Computed values

compound	symmetry	system	theory	atomic volume [A^3/atom]	expt.
Ru₄HgCdP₂	Amm2, #38	superlattice with 1/1 periodicity	PBEsol	15.1	-
Lu5Si3B	P63/mcm	-	r2SCAN	20.2	-
Hf4Ti2PdSb	Pm	-	r2SCAN-L	19.4	-
Cu₃KP₃O₈F₆	C2/c, #15	-	r2SCAN+U	13.0	volume 12.78 Å³/atom (120 K, diffraction)
SnCo₂Ti₂Te	P4̄m2, #115	-	r2SCAN+rVV10	16.6	-
Ga₇P₂Bi₂Sb₃	R3m, #160	-	SevenNet-l3i5 (machine-learned potential)	27.4	-
V₂TaO₆	P4₂/mnm, #136	-	r2SCAN	10.5	-
CsAgYCl6	C2	-	r2SCAN+rVV10	33.8	-